{"formula": "molybdenum mononitride", "sg": "P6_3/mmc", "case": "dilute Mo-site vanadium", "xc": "DFT (r2SCAN)", "remark": "with a chemical potential of 0.0 eV for the replaced atom", "heat of solution with respect to the pure elemental solute [eV]": -1.97}
{"formula": "Fe7Pt4Ga", "sg": "Pmmm", "xc": "DFT (r2SCAN)", "calculated E_gap [eV]": 0.00}
{"formula": "F6 K1 Mn1", "sg": "P-1", "xc": "hybrid DFT (HSE06)", "calculated min. direct gap [eV]": 1.94}
{"formula": "Ni1 O6 Pd1 Te1", "sg": "P4_2nm", "xc": "r2SCAN+U", "shear modulus of elasticity [GPa]": 75.7, "elastic modulus (E) [GPa]": 202, "Poisson coefficient": 0.33, "crystallographic density Dx [g cm⁻³]": 6.69, "K [GPa]": 199, "universal anisotropy index (5G_V/GR + KV/KR − 6)": 7.4}
{"formula": "Ge-S-Si glass (36 at.% S and 16 at.% Si, balance Ge)", "xc": "r2SCAN+rVV10", "remark": "a learned potential made the glass; this method failed its lab check; its conductivities tend to be low", "thermal conductivity (Allen-Feldman, 100 K) [W/mK]": 0.238, "thermal conductivity (Allen-Feldman, 150 K) [W/mK]": 0.267, "thermal conductivity (Allen-Feldman, 200 K) [W/mK]": 0.280, "thermal conductivity (Allen-Feldman, 250 K) [W/mK]": 0.287, "thermal conductivity (Allen-Feldman, 400 K) [W/mK]": 0.296, "thermal conductivity (Allen-Feldman, 500 K) [W/mK]": 0.298}
{"formula": "cubic double perovskite strontium aluminum tantalate", "xc": "DFT (r2SCAN)", "E_f [eV atom⁻¹]": -3.37}
{"formula": "spinel zinc cobaltite", "xc": "DFT (r2SCAN)", "shear modulus of elasticity [GPa]": 92, "elastic modulus (E) [GPa]": 243}
{"formula": "scandium tellurate", "sg": "P4_2/mnm", "case": "O-site Cl (ClO), 4f position, fractional coordinates 0.29, 0.29, 0, optimal growth conditions for forming this defect", "xc": "r2SCAN with HSE06 band edges", "remark": "further charges may be stable", "ΔHf (EF = E_VBM + Eg/2) [eV]": 2.96}
{"formula": "amorphous Al78P22 oxide", "xc": "r2SCAN+rVV10", "remark": "a learned potential made the glass", "high-frequency dielectric constant ε∞": 2.59, "total static dielectric constant": 6.60}
{"formula": "Sr2CaPt", "sg": "Cmcm", "xc": "r2SCAN+rVV10", "Sr 4d projected DOS at the Fermi level (states/eV per Sr atom)": 0.46, "Ca 3d projected DOS at the Fermi level (states/eV per Ca atom)": 0.27, "Pt 5d projected DOS at the Fermi level (states/eV per Pt atom)": 0.057}
{"formula": "BiFeO3", "sg": "Pm", "xc": "PBEsol+DMFT", "remark": "not the ground state", "maximum long-time d-shell magnetic moment in the paramagnetic phase [μ_B]": 4.688, "maximum instantaneous local moment of a d shell [μ_B]": 4.717}
{"formula": "hafnon (hafnium silicate)", "case": "Si-site P paired with Hf-site Y (PSi–YHf)", "xc": "hybrid DFT (HSE06)", "remark": "some electrons of P_Si–Y_Hf(-4) may be the host's own; P_Si–Y_Hf(-4) may not be converged; shallow levels aren't counted", "lowest stable charge state [e]": -4}
{"formula": "zinc hexafluorotitanate", "sg": "P-31c", "xc": "SevenNet-0 (machine-learned potential)", "remark": "without LO-TO splitting", "maximum zone-center phonon frequency (no LO-TO splitting) [cm^-1]": 686}
{"formula": "Ir1 Y1 Zn1", "sg": "P-62m", "xc": "DFT (r2SCAN)", "shortest Ir–Zn distance [angstrom]": 2.62, "shortest Y–Ir distance [angstrom]": 2.88}
{"formula": "O16 Sr2 Ti7", "sg": "R-3", "xc": "DFT (r2SCAN)", "shortest Ti–O distance [angstrom]": 1.91, "shortest Sr–O distance [angstrom]": 2.48}
{"formula": "Fe2 Ir1 Ni1", "sg": "Cmmm", "xc": "DFT (r2SCAN)", "ratio of absorption cross-section to particle volume for a small sphere suspended in water at wavelengths of 400 to 700 nm [μm²/μm³]": 9.1, "ratio of absorption cross-section to particle volume for a small sphere suspended in water at wavelengths of 700 to 1350 nm [μm²/μm³]": 3.2}
{"formula": "gadolinium hexaboride", "sg": "Pm-3m", "observed": "volume = 9.93 Å³/atom (diffraction)", "xc": "DFT (PBE)", "mean atomic volume [Å³ per atom]": 9.9}
{"formula": "Nb7 V1", "sg": "I4/mmm", "xc": "DFT (r2SCAN)", "remark": "metallic, and in good metals electrons carry most of the heat", "electronic thermal conductivity at 300 K from the Wiedemann–Franz law (PBEsol) [W/mK]": 27, "Pugh's ductility index (B/G)": 4.82, "longitudinal elastic wave velocity (vl) [km/s]": 4.99, "shear sound velocity [km/s]": 2.01, "average elastic wave velocity vm [km/s]": 2.28, "characteristic Debye temperature Θ [K]": 261, "minimum lattice thermal conductivity [W/mK]": 0.74}
{"formula": "C12H18Dy2N2NiO20", "sg": "P-1", "xc": "r2SCAN+U+rVV10", "stiffness matrix element C11 [GPa]": 49.4, "stiffness matrix element C12 [GPa]": 17.9, "stiffness matrix element C13 [GPa]": 27.2, "stiffness matrix element C22 [GPa]": 28.8, "stiffness matrix element C23 [GPa]": 17.3, "stiffness matrix element C33 [GPa]": 62.4}
{"formula": "B2 F2 O3 Pb1", "sg": "P31m", "case": "atomically thin sheet, 1 monolayer", "xc": "r2SCAN+rVV10", "E_f [eV atom⁻¹]": -2.41}
{"formula": "Ni3 Pt1 V6", "sg": "Amm2", "xc": "DFT (PBEsol)", "mean atomic volume [Å³ per atom]": 12.3}
{"formula": "Ca4 Hf1 N8 Ta3", "sg": "R-3m", "xc": "DFT (r2SCAN)", "ωp [eV]": 4.63, "r.m.s. Fermi speed [×10⁵ m/s]": 6.21, "interconnect figure of merit ρλ [×10⁻¹⁶ Ω m²]": 15.0, "plasma frequency along the direction where it is lowest [eV]": 3.64, "highest plasma frequency ωp in any direction [eV]": 5.05, "ρλ product along the best axis [×10⁻¹⁶ Ω m²]": 12.8}
{"formula": "Ag2 Fe1 Se4 Sn1", "sg": "Pmn2_1", "case": "119Sn Mössbauer spectroscopy", "xc": "r2SCAN+rVV10", "tin isomer shift referenced to SnO2 or CaSnO3 [mm/s]": 1.89, "QS(Sn) [mm/s]": -0.16, "tin electric field gradient (Vzz) [×10²¹ V/m²]": 1.81, "electric field gradient asymmetry η at the tin nucleus": 0.45}
{"formula": "Co0.25Mn0.75Si", "sg": "P2_13", "case": "random substitutional alloy", "xc": "DFT (r2SCAN)", "E_f [eV atom⁻¹]": -0.34}
{"formula": "Ni2Sc2O7", "sg": "Fd-3m", "case": "Ni on Sc's site", "xc": "r2SCAN with HSE06 band edges", "(+/0) thermodynamic transition level above the valence band edge [eV]": 0.71, "(+/0) thermodynamic transition level below the conduction band edge [eV]": 1.30, "(0/−) thermodynamic transition level above the valence band edge [eV]": 1.41, "(0/−) thermodynamic transition level below the conduction band edge [eV]": 0.59}
{"formula": "Br8 K1 Pu2", "sg": "P-1", "xc": "r2SCAN+U", "saturation magnetic polarisation Js [T]": 0.26, "spin polarization at the Fermi level [%]": 100}
{"formula": "Br12 Li1 Mn3 Rb4", "sg": "Im-3m", "xc": "r2SCAN+U+rVV10", "magnetic moment per atom [μ_B/atom]": 0.70}
{"formula": "Ga2 In1 Ni9", "sg": "P4/mmm", "xc": "DFT (r2SCAN)", "E_f [eV atom⁻¹]": -0.19}
{"formula": "Ag1 Pt3", "sg": "R-3m", "xc": "DFT (r2SCAN)", "density of states at the Fermi level [per eV per atom]": 1.01}
{"formula": "Pd5 Sc6 Tc1(100) slab", "sg": "Cmmm", "xc": "DFT (PBEsol)", "work function Φ [eV]": 3.87}
{"formula": "As4 Se8 Si1", "sg": "F-43m", "case": "antisite Si on the As sublattice (SiAs)", "xc": "r2SCAN+rVV10 with HSE06 band edges", "zero-phonon transition energy for hole capture by the q = -1 defect [eV]": 0.78, "E_rel (h⁺ capture at q = -1) [eV]": 0.24, "average phonon energy ⟨ħω⟩ for hole trapping at a defect of charge -1 [meV]": 23, "S (Huang–Rhys, lower bound) for h⁺ capture at q = -1": 10.2, "crossing-point barrier for nonradiative multiphonon hole capture by the center in charge state -1 [eV]": 0.31, "luminescence peak if a centre of charge -1 captures a hole radiatively [eV]": 0.55}
{"formula": "Ga1 Mo4 Se8(111) slab", "sg": "F-43m", "case": "outermost layer Mo, subsurface 3 Se, from the bulk band edges", "xc": "hybrid DFT (HSE06)", "VBM depth below vacuum [eV]": 3.72}